Simulation summary

crystal & symmetry & functional & mean atomic volume [Å³/atom] & experiment \\
\hline
Dy2O2Se & P-3m1 & r2SCAN & 17.2 & - \\
LiAlO2 & Pna21 & r2SCAN & 10.1 & LiAlO2 (P41212): volume = 10.52 Å³/atom (diffraction) \\
CaPb$_2$P$_2$ & No. 194 & r2SCAN+rVV10 & 29.5 & - \\
Cu2ZnSiSe4 & I-4 & PBE & 21.8 & - \\